Computed values

When SrAg3As2 (C2/m) is calculated with HSE06 with spin-orbit coupling, the calculated band gap is 0.00 eV.

We ran hybrid DFT (HSE06) on Dy1 O6 Pm3 (#148) (remark: 4f levels left out) and found that its calculated band gap is 5.47 eV.

We ran DFT (r2SCAN) on Cr1 Ge4 Ni15 (#123) and found that its calculated band gap is 0.00 eV.

When Fe1 Ru5 Sc2 Si2 (#127) is calculated with DFT (r2SCAN), the calculated band gap is 0.00 eV.

We ran hybrid DFT (HSE06) on As1 Lu6 S4 (#63) and found that its calculated band gap is 0.00 eV.

We ran DFT (r2SCAN) on Ca5UN4 (C2/m) and found that its calculated band gap is 0.64 eV.

When Ca1 Cu1 Gd1 S3 (#63) is calculated with DFT (r2SCAN), the calculated band gap is 1.50 eV.

We ran DFT (r2SCAN) on oP10-CrB₄ and found that its calculated band gap is 0.00 eV.

We ran hybrid DFT (HSE06) on Er1 H1 Pb1 (#187) (remark: 4f levels left out) and found that its calculated band gap is 0.00 eV.

We ran HSE03 on Mo3 Ti1 (#71) and found that its calculated band gap is 0.00 eV.

We ran hybrid DFT (HSE06) on Sc2InTe4 (Cmcm) and found that its calculated band gap is 0.00 eV.

We ran DFT (r2SCAN) on MnRuSn4 (I422) and found that its calculated band gap is 0.00 eV.

When I2 La4 S1 Si1 (#10) is calculated with hybrid DFT (HSE06), the calculated band gap is 0.00 eV.

When InSeF (C2/m) is calculated with hybrid DFT (HSE06), the calculated band gap is 1.86 eV.

We ran HSE06+D3 on S1 Sb2 Se2 (#166) and found that its calculated band gap is 0.00 eV. In the lab, S1 Sb2 Se2 (alloy, Pnma) shows a band gap of 1.25 eV (nanostructure, optical absorption).

When V12MnGe3 (Pmmm) is calculated with DFT (r2SCAN), the calculated band gap is 0.00 eV.